DFT results

formula & space group & system & experimental value & method & result \\
\hline
zinc-blende cadmium oxide & - & - & CdO (Fm-3m): volume 12.94 Å³/atom (diffraction) & DFT-PBEsol & mean atomic volume 16 A^3/atom \\
Cs2LiAgPo2 & Pmma & - & - & r2SCAN+rVV10 & magnetization M 0.0 μ_B/atom \\
HgS2O7 & P2_1/c & - & - & DFT-r2SCAN & magnetization M 0.0 μ_B/atom \\
Sr2YBiO6 & Fm-3m & - & - & DFT-PBE & mean atomic volume 16 A^3/atom \\
ordered Na1.75Li0.25S & P-43m & - & - & PET-OMAD-S (machine-learned potential) & formation enthalpy -1.1 eV per atom \\
KW2O6 & P4/mmm & - & - & DFT-r2SCAN & calculated band gap 0.0 eV \\
periclase (magnesium oxide) & - & (001)-plane biaxial strain: -2.4% & unstrained MgO (Fm-3m): volume 9.34 Å³/atom (diffraction) & r2SCAN+D3(BJ) & mean atomic volume 9 A^3/atom \\
α-dibasic lead sulfate & - & - & density 7.63 g/cm³ (β, monoclinic, calculated from X-ray cell) & r2SCAN+rVV10 & ρ 7.77 g/cm^3; decomposition energy (negative if stable) 4 meV atom⁻¹; cohesive energy (E_coh) 4.45 eV per atom \\
iron selenide & - & 2D form & - & SevenNet-0 (machine-learned potential) & minimum optical phonon frequency ω_min at the Γ point (imaginary modes negative) 103.8 1/cm \\
Y5NiPb3 & P6_3/mcm & - & - & DFT-r2SCAN & calculated band gap 0.0 eV \\
rock-salt hafnium nitride & - & (001)-plane biaxial strain: +3% & HfN (Fm-3m): plasma energy 8.01 eV (film, 295 K, Drude-Lorentz fit to published optical spectra), plasma energy 7.3 eV (film, 295 K, Drude-Lorentz fit to published optical spectra) & DFT-PBEsol & DOS near EF (about ±0.2 eV) 0.311 states/eV per atom; average Fermi velocity 10.51 10⁵ m/s; ħω_p (directional average) 8.951 eV; basal-plane Drude plasma energy ħω_p 8.823 eV; free-carrier plasma energy in the c direction 9.204 eV; orientationally averaged ρλ figure of merit 6.781 10⁻¹⁶ Ω m² \\
NaSrPt2H6 & P4/mmm & - & - & r2SCAN with the coupling to phonons & γ (r2SCAN) 4.76 mJ/(mol K²) \\